{"formula": "Ba2CaV2O8", "sg": "R-3m", "xc": "r2SCAN meta-GGA", "modulus of rigidity [GPa]": 31.7, "Young's modulus (Y) [GPa]": 84.5, "Poisson's ratio": 0.33, "density [g/cc]": 4.62, "bulk modulus B [GPa]": 81.7, "universal anisotropy index (5G_V/GR + KV/KR − 6)": 0.33}
{"formula": "tetragonal ScNi2In2", "sg": "P4/nmm", "xc": "r2SCAN meta-GGA", "ρλ along the worst axis [×10⁻¹⁶ Ω m²]": 48.7}
{"formula": "tetragonal CaPtGaAl2", "sg": "I4mm", "xc": "r2SCAN meta-GGA", "Ca 3d contribution to N(EF) in states per eV per Ca atom": 0.31, "Pt 5d contribution to N(EF) in states per eV per Pt atom": 0.21, "Ga 4s contribution to N(EF) in states per eV per Ga atom": 0.035, "Ga 4p contribution to N(EF) in states per eV per Ga atom": 0.43, "Al 3p contribution to N(EF) in states per eV per Al atom": 0.31}
{"formula": "tetragonal Mg6NiFeO8", "sg": "P4/mmm", "xc": "r2SCAN+U", "max. atomic moment [Bohr magnetons]": 3.40, "net magnetization [T]": 0.00, "magnetic energy difference ΔE = E_other − EFM (lowest-energy other order) [meV per magnetic atom]": -115}
{"formula": "hexagonal La3CuSiS7", "sg": "P6_3", "xc": "r2SCAN meta-GGA", "remark": "signs depend on the cell's orientation", "Pockels tensor component r33 [pm/V]": 1.01, "Pockels tensor component r51 [pm/V]": 0.21, "Pockels tensor component r13 [pm/V]": 0.17, "Pockels tensor component r41 [pm/V]": -0.16}
{"formula": "monoclinic Ba3Rh2Bi4", "sg": "C2/m", "xc": "r2SCAN+rVV10", "B0 [GPa]": 46}
{"formula": "MnPt2Zn8", "sg": "Immm", "xc": "r2SCAN meta-GGA", "Mn spin moment magnitude (with SOC) [Bohr magnetons]": 3.63}
{"formula": "tetragonal Fr5AgPoO2", "sg": "P4/mmm", "xc": "r2SCAN+rVV10", "splitting of the top two valence bands [eV]": 0.00}
{"formula": "AgCu2F6", "sg": "C2/m", "case": "at 300 K", "xc": "r2SCAN meta-GGA", "third-order anharmonic force in classically sampled thermal configurations as a percent of the harmonic force": 24, "four-phonon percentage of the total scattering rate of heat-carrying phonons": 11, "coherences' conductivity κC as a percentage of total lattice thermal conductivity": 21}
{"formula": "Nd2Bi", "sg": "I4/mmm", "xc": "r2SCAN+rVV10", "B0 [GPa]": 58}
{"formula": "CrIr2O7", "sg": "Cmc21", "xc": "r2SCAN+rVV10", "ΔEf [eV atom⁻¹]": -1.2}
{"formula": "monoclinic AgIrBr4", "sg": "C2/m", "xc": "HSE06 hybrid DFT", "computed smallest direct band-gap energy Eg,dir [eV]": 2.51, "computed band gap with SOC [eV]": 1.93, "computed direct gap Eg,dir with spin-orbit coupling included [eV]": 2.55}
{"formula": "CeIn3", "sg": "Pm-3m", "xc": "HSEsol", "volume per atom [Å3/atom]": 25, "measured": "volume = 25.80 Å³/atom (diffraction)"}
{"formula": "tetragonal Zn3Sb2As4", "sg": "I4_122", "xc": "r2SCAN+rVV10", "volume per atom [Å3/atom]": 23}
{"formula": "ZrWO5", "sg": "P-1", "xc": "r2SCANh", "ε_inf": 4.84, "frequency of the lowest-lying optic mode at the zone centre [1/cm]": 86, "highest phonon frequency at Γ with the non-analytical term correction [1/cm]": 994}
{"formula": "cubic Ba4Pd3", "sg": "I-43d", "xc": "r2SCAN meta-GGA", "zz component of the Ba electric-field-gradient tensor in its principal axis system [×10²¹ V/m²]": -3.45, "EFG asymmetry parameter η at the Ba site": 0.00, "Ba quadrupolar coupling constant CQ (absolute value) [MHz]": 19.7, "maximum barium nuclear quadrupole resonance (NQR) frequency [MHz]": 9.83, "zz component of the Pd electric-field-gradient tensor in its principal axis system [×10²¹ V/m²]": -4.77, "EFG asymmetry parameter η at the Pd site": 0.00}